Computed values

compound; space group; system; experimental value; method; cell volume per atom [Å³ per atom]
scandium gold germanide (ScAuGe); P6₃mc; -; volume 18.34 Å³/atom (diffraction); PBE; 19
cubic antiperovskite Na₃OCl; -; +0.5% biaxial strain in the (001) plane; unstrained Na3OCl (Pm-3m): volume 18.18 Å³/atom (diffraction); optB86b-vdW; 18
Li₂BC₃; P6/mmm; -; -; PBE; 7
BeZnSeTe; R3m; +2% uniaxial strain along [0001]; -; PBEsol; 22
Mo5Ni4As4; I4/m; no spin; -; PBE; 14
potassium hydride (KH); P6₃/mmc; -; KH (Fm-3m): volume 23.15 Å³/atom (diffraction); r2SCAN+rVV10; 22
zinc-blende CdTe; F4̄3m; +1.5% biaxial strain in the (001) plane; unstrained CdTe (F-43m): volume 34.01 Å³/atom (diffraction); Stillinger-Weber (force field); 35
diamond-cubic Ge; -; at 1.5 GPa; Ge (Fd-3m) at ambient pressure: volume 22.63 Å³/atom (diffraction); PBE; 23
Li3MoO4(OH); Cc; -; -; r2SCAN+rVV10; 9
calcium iridium nitride (CaIrN); P4₂/mmc; -; -; r2SCAN+rVV10; 16
rock-salt SrS; -; +0.5% uniaxial strain along [001]; unstrained SrS (Fm-3m): volume 27.26 Å³/atom (diffraction); optB86b-vdW; 27
strontium scandium vanadium oxide (Sr₂ScVO₆); C2/m; -; -; r2SCAN; 12
copper tungsten chloride (CuWCl₆); R3; -; -; r2SCAN+rVV10; 23
Cu-Ir compound CuIr; P6̄m2; -; -; vdW-DF-cx; 13
Na₂CaSiS₄; Pc; -; -; r2SCAN+rVV10; 22
fluorite CdF2; Fm-3m; +1.6% biaxial strain in the (001) plane; unstrained CdF2 (Fm-3m): volume 13.03 Å³/atom (diffraction); r2SCAN; 13
Zn-Al compound Zn₄Al; P3̄m1; -; -; PBEsol; 14
Li-Rh-In compound Li₂RhIn; F4̄3m; -; -; vdW-DF-cx; 16
LiMgNiSb; F-43m; -; -; r2SCAN; 15
PbSi₃O₈; Immm; -; -; r2SCAN; 9
CoSbTe; P2₁3; -; -; r2SCAN; 20
Nb₄Al₂CN; P3̄m1; -; -; PBE; 14
Ga₃AlN₃Sb; Pmm2; -; -; PET-OMAD-S (machine-learned potential); 15
CaPd5; P6/mmm; -; volume 16.15 Å³/atom (diffraction); PW91; 18